First-principles data

crystal & space group & case & theory & remark & result & measured \\
\hline
tetragonal NaLi2CuH4 & I-42m & - & hybrid DFT (HSE06) & - & computed electronic band gap 3.21 eV & - \\
orthorhombic YPtGe & Imm2 & - & DFT (r2SCAN) & - & (ρλ)_max (worst transport axis) 53.5 ×10⁻¹⁶ Ω m² & - \\
hexagonal Mg5Zn(11-20) & P-6m2 & 4.7 Å film & DFT (LDA) & doubtful: it includes the strain energy of another functional's geometry & surface energy per unit area 0.99 J m⁻² & - \\
La3Pd2Si2N3 & I4/mmm & - & DFT (r2SCAN) & - & real dielectric function ε1(633 nm) 3.1; optical dielectric constant (imaginary part, 633 nm) 5.3 & - \\
Ba3P4O13 & P-1 & (10-1) surface, ending in Ba over Ba and O, from the bulk band edges & DFT (r2SCAN) & - & surface ionization potential 5.60 eV & - \\
F-43m NiMnSb(100) on F-43m BP(110) & - & - & r2SCAN+rVV10 & - & shortest interfacial contact distance 1.95 angstrom; interface dipole -1.65 eV & - \\
CaPd5Bi2 & Immm & - & DFT (r2SCAN) & - & ΔHf -0.41 eV atom⁻¹ & - \\
orthorhombic SrZnO2 & Cmcm & - & DFT (r2SCAN) & - & computed electronic band gap 2.71 eV & SrZnO2 (Pnma): band gap = 3.95 eV (nanostructure, optical absorption edge) \\
MgO & Fm-3m & Br migration by the interstitial mechanism, rock-salt, charge +1 & hybrid DFT (HSE06) & The lowest form's or the saddle's largest moves, in the smaller cell and then in HSE06, add up to over 0.8 Å, so HSE06's value is less sure & barrier to long-range migration in three dimensions 2.28 eV & - \\
tetragonal MnCo2 & I4/mmm & - & DFT (r2SCAN) & - & (ρλ)_max (worst transport axis) 13.1 ×10⁻¹⁶ Ω m²; current spin polarisation P 77 % & - \\
orthorhombic TiNbO4 & Cmmm & - & r2SCAN+U & - & B0 205 GPa & - \\
Pb2O3 & R-3 & - & DFT (r2SCAN) & - & E_hull 30 meV per atom; cohesive energy per atom 3.91 eV atom⁻¹; D_calc 8.61 g/cc; E_form (SOC) -0.972 eV atom⁻¹ & Pb2O3 (P21/c): density = 10.05 g/cm³ (298 K), formation enthalpy = -491.7 kJ/mol (298 K) \\
monoclinic Mg2TaPd3Sb3 & Cc & - & DFT (r2SCAN) & - & E_hull 0.0 meV per atom; cohesive energy per atom 4.04 eV atom⁻¹; D_calc 8.21 g/cc; E_form (SOC) -0.560 eV atom⁻¹ & - \\
Yb2Pd3Ge5 & Ibam & - & DFT (r2SCAN) & - & plasma frequency 2.92 eV; vF,rms 3.65 ×10⁵ m/s; ρλ 22.6 ×10⁻¹⁶ Ω m²; minimum unscreened plasma frequency 2.76 eV; ωp,max 3.13 eV; resistivity × MFP along the best axis 20.0 ×10⁻¹⁶ Ω m² & - \\
orthorhombic LiMoSiO4 & Cmcm & - & r2SCAN+U & - & average QTAIM charge of Li 0.90 e; average QTAIM charge of Mo 2.02 e; average QTAIM charge of Si 3.31 e; average QTAIM charge of O -1.56 e & - \\
melt-quenched amorphous SiSrOxNy (Si:Sr = 81:19, O:N = 62:38) & - & - & r2SCAN+rVV10 & a learned potential made the glass & material density 3.081 g/cc; elastic modulus (E) 109.204 GPa; average number of nearest neighbors per cation 4.517; mean bond length ⟨d⟩ 1.958 angstrom; formation energy per atom (E_form) -2.279 eV atom⁻¹ & - \\